Direct gap, by material and method

### B1 PbSe
| source | value | notes |
|---|---|---|
| DFT (LDA) | 0.26 eV | calculated |
| DFT (PBE) | 0.43 eV | calculated |
| GW (G0W0@LDA) | 0.43 eV | calculated |
| mBJ | 1.01 eV | calculated |
| GW (G0W0@PBEsol) | 0.59 eV | calculated |
| expt. | 0.29 eV | smallest direct gap, rocksalt, 300 K |

### defect chalcopyrite CdGa2S4 (I-4)
| source | value | notes |
|---|---|---|
| DFT (PBE) | 2.09 eV | calculated |
| PBE0 | 3.95 eV | calculated |
| DFT (r2SCAN) | 2.72 eV | calculated |
| DFT (PBEsol) | 2.16 eV | calculated |
| DFT (LDA) | 2.10 eV | calculated |
| expt. | 3.44 eV | smallest direct gap, direct, optical absorption |
| expt. | 3.25 eV | smallest direct gap, thiogallate, 300 K, forbidden transition, optical |

### monoclinic HfO2 (P21/c)
| source | value | notes |
|---|---|---|
| DFT (PBEsol) | 4.04 eV | calculated |
| DFT (LDA) | 4.00 eV | calculated |
| GW (G0W0@r2SCAN) | 5.91 eV | calculated |
| DFT (PBE) | 4.11 eV | calculated |
| GW (G0W0@PBEsol) | 5.83 eV | calculated |
| expt. | 5.61 eV | smallest direct gap, monoclinic, powder, 300 K, diffuse reflectance |

### rock-salt CaS (Fm-3m)
| source | value | notes |
|---|---|---|
| DFT (PBE) | 3.18 eV | calculated |
| PBE0 | 5.06 eV | calculated |
| GW (G0W0@r2SCAN) | 5.35 eV | calculated |
| DFT (PBEsol) | 3.00 eV | calculated |
| GW (G0W0@LDA) | 5.01 eV | calculated |
| expt. | 5.34 eV | smallest direct gap, NaCl structure, 2 K, at X |
| expt. | 5.34 eV | smallest direct gap |
| expt. | 5.3 eV | smallest direct gap |

### rock-salt CdO
| source | value | notes |
|---|---|---|
| HISS | 3.40 eV | calculated |
| DFT (r2SCAN) | 1.46 eV | calculated |
| r2SCAN+rVV10 | 1.49 eV | calculated |
| GW (G0W0@HSE06) | 2.53 eV | calculated |
| PBE0 | 2.92 eV | calculated |
| expt. | 2.3 eV | smallest direct gap, rocksalt, optical band gap |
| expt. | 2.28 eV | smallest direct gap |
| expt. | 2.26 eV | smallest direct gap, polycrystal, optical, degenerate n-type, annealed at 900 C, Burstein shifted, photocurrent spectroscopy |

### In2Se3 (R-3m)
| source | value | notes |
|---|---|---|
| HSE06+D3 | 0.94 eV | calculated |
| expt. | 1.16 eV | smallest direct gap, β, in the basal plane, 300 K, optical absorption |

### MoSe2 (P63/mmc)
| source | value | notes |
|---|---|---|
| HSE06+D3 | 2.01 eV | calculated |
| expt. | 1.55 eV | smallest direct gap, single crystal, 300 K, A exciton transition energy, exciton binding not added, piezoreflectance |
| expt. | 1.54 eV | smallest direct gap, spectroscopic ellipsometry |
| expt. | 1.69 eV | smallest direct gap, 2H, single crystal, 77 K, A exciton series limit, E perpendicular to c, exciton absorption series |

### γ-WO3
| source | value | notes |
|---|---|---|
| GW (G0W0@r2SCAN) | 3.12 eV | calculated |
| hybrid DFT (HSE06) | 2.93 eV | calculated |
| mBJ | 2.10 eV | calculated |
| DFT (PBEsol) | 1.34 eV | calculated |
| DFT (r2SCAN) | 2.04 eV | calculated |
| expt. | 3.5 eV | smallest direct gap, direct optical gap, photoelectrochemical |

### triclinic TlSbS2
| source | value | notes |
|---|---|---|
| DFT (PBEsol) | 1.01 eV | calculated |
| DFT (r2SCAN) | 1.74 eV | calculated |
| DFT (PBE) | 1.43 eV | calculated |
| evGW0, on the r2SCAN+rVV10 structure | 2.27 eV | calculated |
| DFT (LDA) | 0.75 eV | calculated |
| expt. | 1.69 eV | smallest direct gap, 300 K, reflectivity |

### chalcopyrite ZnSiP2 (I-42d)
| source | value | notes |
|---|---|---|
| hybrid DFT (HSE06) | 1.99 eV | calculated |
| GW (G0W0@r2SCAN) | 2.06 eV | calculated |
| PBE0 | 2.65 eV | calculated |
| DFT (PBEsol) | 1.17 eV | calculated |
| DFT (r2SCAN) | 1.56 eV | calculated |
| expt. | 2.96 eV | smallest direct gap, chalcopyrite, 298 K, at Gamma |
| expt. | 3.03 eV | smallest direct gap, 80 K, thermoreflection |

### beta-GaS (P63/mmc)
| source | value | notes |
|---|---|---|
| GW (G0W0@HSE06) | 3.44 eV | calculated |
| GW (G0W0@PBEsol) | 2.64 eV | calculated |
| DFT (r2SCAN) | 2.31 eV | calculated |
| DFT (LDA) | 1.51 eV | calculated |
| DFT (PBEsol) | 1.67 eV | calculated |
| expt. | 3.05 eV | smallest direct gap |
| expt. | 3.1 eV | smallest direct gap, hexagonal layered |

### SrFe12O19 (P63/mmc)
| source | value | notes |
|---|---|---|
| PBE0 | 3.86 eV | calculated |
| DFT (r2SCAN) | 1.22 eV | calculated |
| LAK | 1.68 eV | calculated |
| hybrid DFT (HSE06) | 3.04 eV | calculated |
| HSEsol | 2.94 eV | calculated |
| expt. | 1.7 eV | smallest direct gap |

### TeO2 (P41212)
| source | value | notes |
|---|---|---|
| hybrid DFT (HSE06) | 4.83 eV | calculated |
| r2SCAN+rVV10 | 3.87 eV | calculated |
| expt. | 3.79 eV | smallest direct gap, alpha-TeO2 (paratellurite), powder, diffuse reflectance spectroscopy |

### La3Au3Sb4 (I-43d)
| source | value | notes |
|---|---|---|
| GW (G0W0@HSE06) | 1.18 eV | calculated |
| DFT (r2SCAN) | 0.83 eV | calculated |
| GW (G0W0@r2SCAN) | 1.05 eV | calculated |
| DFT (PBE) | 0.69 eV | calculated |
| hybrid DFT (HSE06) | 1.03 eV | calculated |
| expt. | 0.7 eV | smallest direct gap, polycrystal, optical reflectivity |

### antifluorite Mg2Sn (Fm-3m)
| source | value | notes |
|---|---|---|
| HSEsol | 2.09 eV | calculated |
| r2SCAN+D3 | 2.11 eV | calculated |
| B3LYP | 2.31 eV | calculated |
| GW (G0W0@HSE06) | 2.11 eV | calculated |
| PBE0 | 2.62 eV | calculated |
| expt. | 1.2 eV | smallest direct gap |

### HgGa2S4 (I-4)
| source | value | notes |
|---|---|---|
| HSEsol | 2.66 eV | calculated |
| HSE06+D3 | 2.78 eV | calculated |
| expt. | 2.84 eV | smallest direct gap |
| expt. | 2.85 eV | smallest direct gap, single crystal, 300 K, approximate, onset of direct transitions, Schottky barrier photosensitivity spectrum |